First-principles data

Calculations on the cubic GaSb(110)/cubic HfO₂(110) interface with r2SCAN+rVV10 yield an ideal work of separation (W_sep) of 0.975 J/m2, a shortest nearest-neighbour distance across the interface of 1.82 angstrom and an interfacial dipole of 1.40 eV.

With DFT (r2SCAN), we obtain for erbium stannate (space group Fd-3m, cubic) a bulk elastic modulus of 190 GPa. As measured, Er2Sn2O7 (Fd-3m) has a bulk modulus of 193.5 GPa (powder, ultrasonic resonance).